Compound & Space group & Case & measured & Theory & Remark & Result \\
\hline
Sc2Na2As2O & I4/mmm & - & - & TPSS & - & DOS near EF (about ±0.2 eV) 0.095 states/eV per atom \\
Ni3Pt4Zn2 & C2/m & - & - & DFT-r2SCAN & - & electronic density of states N(EF) with SO coupling 0.60 per eV per atom; cohesive energy Ec including the spin-orbit interaction 4.42 eV per atom \\
Al2Cd2S2Se3 & P-3m1 & - & - & r2SCAN+D3(BJ) & - & minimum optical phonon frequency ω_min at the Γ point (imaginary modes negative) 37.05 cm⁻¹ \\
AlPd2La2 & Immm & - & - & DFT-r2SCAN & - & C44 18.6 GPa; C55 25.1 GPa; C66 28.3 GPa \\
BiCs4AsO5 & Cm & - & - & v2-sregTM & doubtful & directional harmonic mean hole mass ⟨1/mh*⟩⁻¹ 3.814 mₑ \\
γ-triphosphorus pentanitride & - & - & - & DFT-r2SCAN & - & √⟨u²⟩ per Cartesian component for P at 0 K 0.036 Å; √⟨u²⟩ per Cartesian component for N at 0 K 0.048 Å \\
powellite (calcium molybdate) & - & holes & - & r2SCAN + spin-orbit coupling & - & thermoelectric power at 300 K and a carrier density of 1e+18 cm⁻³ 735 uV/K; thermoelectric power at 300 K and a carrier density of 1e+19 cm⁻³ 537 uV/K; thermoelectric power at 300 K and a carrier density of 1e+20 cm⁻³ 342 uV/K; thermoelectric power at 300 K and a carrier density of 1e+21 cm⁻³ 164 uV/K \\
C12H16OSe2 & P-1 & - & - & DFT-HSE06 & - & calculated direct gap Eg^dir 3.91 eV; calculated fundamental gap including spin–orbit effects 3.87 eV \\
C8HKN4O2 & P21/c & - & - & r2SCAN+rVV10 & - & effective mass mn* for electrons 2° away from the a axis 2.2 mₑ; electron effective mass at 2° from the normal to the ab plane 8.5 mₑ; electron effective mass along b 29 mₑ \\
Pt8Ba2P & Amm2 & - & - & DFT-r2SCAN & - & mean imaginary part of the interband dielectric function from 800 to 2500 nm 40 \\
C4H3F2N & Pbca & 3 GPa & - & DD-RSH-CAM & - & calculated energy gap 6.3 eV \\
lutetium calcium oxyborate (Ca4LuO(BO3)3) & Cm & - & - & DFT-HSE06 & - & calculated direct gap Eg^dir 6.24 eV; calculated fundamental gap including spin–orbit effects 6.24 eV \\
SnBeN2 & Pna21 & absolute temperature 300 K & - & DFT-r2SCAN & - & median mean free path (MFP) of heat-conducting phonons 140 nm; median group velocity of heat-carrying phonons 3.6 km s⁻¹; median τ of heat-carrying phonons 33 ps \\
PuMnKCl6 & P-31c & - & - & DFT-HSE06 & - & maximum absolute local magnetic moment on Pu (atomic-sphere integration) 4.71 μB; maximum absolute local magnetic moment on Mn (atomic-sphere integration) 4.50 μB \\
AuGaBrI3 & P1 & - & - & r2SCAN+D3(BJ) & doubtful: this method may have relaxed the cell to another structure than the given one & directional harmonic mean hole mass ⟨1/mh*⟩⁻¹ 1.052 mₑ \\
SrMg2Zn2 & I4/mmm & - & - & DFT-r2SCAN & metallic, and in good metals electrons carry most of the heat & electronic thermal conductivity LσT at 300 K (Wiedemann–Franz) 72 W m⁻¹ K⁻¹; B/G ratio 2.17; longitudinal wave velocity 4.18 km s⁻¹; transverse elastic wave velocity vt 2.23 km s⁻¹; vm 2.50 km s⁻¹; Debye temperature θD 258 K; minimum lattice contribution to the thermal conductivity 0.58 W m⁻¹ K⁻¹ \\
Mn4Sr2Si3Ge & Amm2 & - & - & PET-OMat-S (machine-learned potential) & - & enthalpy of formation -0.3 eV per atom \\
YPdP & P63/mmc & - & - & DFT-r2SCAN & - & C11 226 GPa; C12 118 GPa; C13 76.9 GPa; C33 149 GPa; C44 44.1 GPa \\
BaNi(CO3)2 & R-3m & - & - & r2SCAN+U & - & effective mass of conduction electrons within the a–b plane 2.5 mₑ \\
YPrCl3 & C2/m & - & - & r2SCAN+rVV10 & - & Y–Cl nearest-neighbor distance 2.74 Å; Pr–Cl nearest-neighbor distance 2.80 Å \\
Ir2Ca2Si & C2/c & neutral Ca vacancy defect, Ca-rich & - & DFT-r2SCAN & - & formation energy without structural relaxation 3.17 eV; net moment change 0.0 μB \\
AgNbO3 & R-3 & - & - & r2SCAN + spin-orbit coupling & - & spin-splitting energy ΔE (VB) 0.00 meV; spin-splitting coefficient αVB 0.00 eV Å; magnitude of the conduction-band spin splitting 0.00 meV; linear spin-splitting coefficient of the conduction band 0.00 eV Å \\
SrIrIn4 & Pmma & - & - & DFT-r2SCAN & - & 450 nm reflectance 59 %; 550 nm reflectance 62 %; 633 nm reflectance 61 %; 650 nm reflectance 60 % \\
C18H20N2O4S2 & P-1 & - & volume 10.05 Å³/atom (293 K, diffraction) & r2SCAN+rVV10 & - & atomic volume 9 Å^3/atom \\